DFT results

Formula & Space group & Case & Functional & Remark & Highest phonon wavenumber at q = 0 (without LO–TO splitting) [1/cm] & lab value \\
\hline
TaPd & Pm-3m & - & EAM (force field) & without LO-TO splitting & 165 & - \\
SrTiAs2O8 & C2/c, #15 & - & SevenNet-0+D3(BJ) (machine-learned potential) & without LO-TO splitting & 901 & - \\
In$_{3}$Rb$_{2}$ & I4/mmm & - & DFT-r2SCAN & without LO-TO splitting & 201 & - \\
SnHg$_{2}$Cu$_{4}$GeTe$_{8}$ & Amm2 & - & MACE-MPA-0 (machine-learned potential) & without LO-TO splitting & 185 & - \\
Ti$_{5}$NbC$_{6}$ & P$\bar{3}$m1 & - & DFT-PBEsol & without LO-TO splitting & 726 & - \\
AuTi$_{2}$ & I4/mmm & - & rVV10 & without LO-TO splitting & 297 & - \\
NdTeF & P4/nmm & - & DFT-r2SCAN & without LO-TO splitting & 274 & - \\
Mg2CdZn2Se5 & I-4m2 & - & PET-OMat-S (machine-learned potential) & without LO-TO splitting & 321 & - \\
CoVHfSi$_{2}$ & I$\bar{4}$m2 & - & DFT-PBEsol & without LO-TO splitting & 534 & - \\
zinc blende aluminum arsenide & - & -0.75% isotropic strain within the (110) plane & DFT-PBEsol & without LO-TO splitting & 360 & unstrained AlAs (zinc blende, F-43m): highest zone-centre phonon 363 cm⁻¹ (Raman) \\
La2CoScO6 & Fm-3m & - & r2SCAN+U & has imaginary modes; without LO-TO splitting & 812 & - \\
Rh$_{3}$Pt & Cmmm & lattice parameters set to PtPd$_{3}$ values & DFT-PBEsol & without LO-TO splitting & 210 & - \\
fluorite cadmium fluoride & - & - & SCAN & without LO-TO splitting & 304 & highest zone-centre phonon 315 cm⁻¹ (300 K, Raman scattering) \\
Cu$_{2}$SrO$_{2}$ & I4$_{1}$/amd & uniaxially strained by -1% along [001] & r2SCAN+D4 & without LO-TO splitting & 623 & - \\
CdHgMgS$_{3}$ & Imm2 & - & r2SCAN+D3(BJ)-ATM & without LO-TO splitting & 355 & - \\
potassium hexafluororuthenate(V) & P312 & - & DFT-PBEsol & without LO-TO splitting & 643 & - \\